First-principles data

Calculations on C4H6NO5Rh (space group P21/c) with r²SCAN+rVV10 yield a minimum H–C interatomic distance of 1.09 angstrom, a minimum N–O interatomic distance of 1.16 angstrom, a minimum C–O interatomic distance of 1.27 angstrom and a minimum N–Rh interatomic distance of 1.92 angstrom.
With HSE06, we obtain for a vacant S site (VS) in Ag2Ga2Se3S (space group C2) a (2+/0) level relative to the valence band maximum of 0.64 eV, a (2+/0) level's depth below the conduction band minimum of 1.01 eV, a (0/-) level relative to the valence band maximum of 1.49 eV and a (0/-) level's depth below the conduction band minimum of 0.15 eV.
With HSE06, we obtain for the (10-2) facet of Na3AlS3 (space group P21/c) (terminated by Na over Na, from the bulk band edges) an E_vac − E_CBM of 0.94 eV.
With r2SCAN, we obtain for Sc4Ag3Au2 (space group P-3m1) a reflectance (λ = 450 nm) of 38 %, a reflectance (λ = 550 nm) of 42 %, a reflectance (λ = 633 nm) of 58 % and a reflectance (λ = 650 nm) of 59 %.
With r²SCAN + spin-orbit coupling, we obtain for SrMgGe (space group Pnma) (remark: The undoped crystal's own electrons and holes change the coefficient by 10 μV/K or more up to 10¹⁹ per cm³ at 600 K and up to 10²⁰ at 900 K, and the second set's often at heavier doping and lower temperature too. Those values, of which some even have their sign reversed, hang on the gap, and on giving electrons and holes the same relaxation time. r2SCAN usually makes a gap too narrow. HSE06 gives these bands a gap of 0.35 eV) an a-axis electrical conductivity per relaxation time σ/τ of the undoped material at 300 K of 0.0052 ×10¹⁸ per Ω m s, an a-axis electrical conductivity per relaxation time σ/τ of the undoped material at 600 K of 0.23 ×10¹⁸ per Ω m s, an a-axis electrical conductivity per relaxation time σ/τ of the undoped material at 900 K of 1.2 ×10¹⁸ per Ω m s, an intrinsic electrical conductivity in the b direction divided by the relaxation time at 300 K of 0.015 ×10¹⁸ per Ω m s, an intrinsic electrical conductivity in the b direction divided by the relaxation time at 600 K of 0.56 ×10¹⁸ per Ω m s and an intrinsic electrical conductivity in the b direction divided by the relaxation time at 900 K of 2.5 ×10¹⁸ per Ω m s.
With r2SCAN, we obtain for a P–Bi defect pair (PGe–BiGe) in diamond-cubic Ge (space group Fd-3m) an association energy (isolated defects minus complex) for Bi(Ge)^+ + P(Ge)^+ -> (Bi(Ge)–P(Ge))^2+ of -0.31 eV.
With r2SCAN, we obtain for ZrMnP (space group Pnma) a compression modulus of 159 GPa.
With r²SCAN+U, we obtain for BaAgPuO5 (space group C2/c) a V/N of 17.6 Å³/atom.
Calculations on C20H13ClS (space group P-1) with r²SCAN+rVV10 yield a magnitude of CQ(Cl) of 68.7 MHz and a highest ν_NQR(Cl) of 34.4 MHz.
With r²SCAN+rVV10, we obtain for chalcopyrite TlCuS2 (space group I-42d) a computed VBM–CBM gap of 0.00 eV.
Calculations on A15 Mo3Sn (space group Pm-3n) (-2% biaxial strain in the (001) plane) with r2SCAN yield an electronic density of states near the Fermi level (within about 0.2 eV) of 0.554 states/eV per atom, a strain energy Es of 20.49 meV atom⁻¹ and a mean in-plane stress σ∥ (positive = tensile) of -10.35 GPa.
With Slack's formula on r²SCAN's elastic constants, we obtain for TiO2 (space group C2) a phonon thermal conductivity at T = 300 K (Slack model) of 6.0 W/m-K. In the lab, TiO2 (phase not stated) shows a thermal conductivity of 8.4 W/(m K) (298 K).
Calculations on ReMn2GeC (space group P4/mmm) with r2SCAN yield a heat of formation of 0.09 eV atom⁻¹.
With r2SCAN, we obtain for Pd6SbAs2 (space group C2/m) a C_abs/V of a small sphere in water (400–700 nm) of 18 μm²/μm³ and a C_abs/V of a small sphere in water (700–1350 nm) of 4.3 μm²/μm³.
Calculations on the 121Sb Mössbauer spectrum of Pd3Pt4Sb (space group I4/mmm) with r2SCAN yield a Sb IS vs. InSb of 1.45 mm/s, an electric quadrupole interaction parameter eQV_zz for antimony of 0.94 mm/s, an electric field gradient (EFG) Vzz at antimony nuclei of -2.14 ×10²¹ V/m² and a Sb quadrupolar asymmetry parameter ηQ of 0.00.
With r²SCAN+rVV10 with HSE06 band edges, we obtain for P-4m2 AlGaAs2(001) [zincblende (100)] on I-4 ZnGa2Se4(100) a valence-band offset (film minus the substrate) of 1.49 eV and a conduction-band offset (film minus the substrate) of 0.811 eV.
Calculations on Sr2CuAu3As4 (space group P-4m2) with r2SCAN yield a real relative permittivity (n² − k²) at 633 nm of 6.4 and a dielectric loss factor ε″ at 633 nm wavelength of 12.
With r²SCAN+D3(BJ), we obtain for a 2D form of CdSn5O6 (space group Pm) (1 layer thick) a cleaving energy of 0.56 J m⁻².
With HSE06, we obtain for ZrSe2 (space group P-3m1) (wavelength: 1550) an index of refraction at λ = 1550 nm (HSE06) of 3.40 and a birefringence at 1550 nm from the HSE06 band structure of 0.406.
With r²SCAN+U and HSE06, we obtain for Sr3Fe2TeO9 (space group P-3c1) (remark: has imaginary modes) a high-frequency dielectric constant of 4.43, an ε_ionic of 18.3, an index of refraction (n) of 2.10, a birefringence of 0.063, an optical reflectivity at photon energies below Eg of 0.127 and an electronic polarizability αe of 23.6 Å³ per formula unit.
With r2SCAN, we obtain for NaCrVSe4 (space group Pm) an average QTAIM atomic volume of Na of 10.4 Å³, an average QTAIM atomic volume of Cr of 10.4 Å³, an average QTAIM atomic volume of V of 10.1 Å³ and an average QTAIM atomic volume of Se of 32.0 Å³.
With PET-OMat-S (machine-learned potential), we obtain for HfTaCu (space group P4/mmm) a wavenumber of the lowest-lying optical phonon at the Brillouin zone centre (negative if imaginary) of 65.35 cm^-1.
Calculations on interstitial Si (Si(i)) in h-BN (space group P63/mmc) (at the chemical potential limit most favorable to the defect) with r²SCAN+rVV10 with HSE06 band edges yield an E_f(q = +1, EF = E_VBM) of 3.90 eV, an E_f(q = 0, EF = E_VBM) of 6.45 eV, an E_f(q = -1, EF = E_VBM) of 10.31 eV and an E_f(q = -2, EF = E_VBM) of 15.12 eV.
Calculations on Fe2Ni (space group Cmcm) with r2SCAN yield a bandwidth of hyperbolic dispersion of 0.00 eV and an average interband contribution to Im(ε) in the 800–2500 nm range of 25.
Calculations on Ag7TlSe (space group P4/nmm) with r2SCAN yield a ρ(300 K) of 13.9 μΩ·cm.
Calculations on Ca3Pd2Sn4 (space group C2/m) with r2SCAN yield an average QTAIM atomic volume of Ca of 15.1 Å³, an average QTAIM atomic volume of Pd of 25.9 Å³ and an average QTAIM atomic volume of Sn of 32.6 Å³.
Calculations on FeCo2Zn (space group Fm-3m) with WC yield an electronic density of states near the Fermi level (within about 0.4 eV) of 0.775 states/eV per atom, a spin polarisation in the vicinity of the Fermi level of -24.31 % and a maximum spin magnetic moment on a single atom of 2.589 μ_B.
With r2SCAN, we obtain for Zn3B7O13Cl (space group R3c) a max. EO coefficient rij of 0.84 pm/V, a (n³r)_max of 4.36 pm/V and a largest n³r divided by the dielectric constant along the field of 0.64 pm/V.
With r2SCAN, we obtain for Zn4B6O13 (space group I-43m) a compression modulus of 201 GPa. In the lab, it shows a bulk modulus of 196 GPa (from ultrasonic elastic constants).
With r2SCAN, we obtain for the (10-10) facet of Cr9C7N2 (space group P-6m2) (nonmagnetic calculation) a surface energy σ of 3.55 J m⁻².
With r2SCAN, we obtain for Ba4AgAu (space group P4/mmm) a real relative permittivity (n² − k²) at 633 nm of -4.0 and a dielectric loss factor ε″ at 633 nm wavelength of 4.0.
With r2SCAN, we obtain for Tl3(HSeO4)(SeO4) (space group Cm) a n(Se 4p) per atom summed over filled states of 1.5, a centre of gravity of the occupied Se 4p states with respect to the top of the valence band of -5.50 eV, a n(O 2p) per atom summed over filled states of 4.8 and a centre of gravity of the occupied O 2p states with respect to the top of the valence band of -2.54 eV.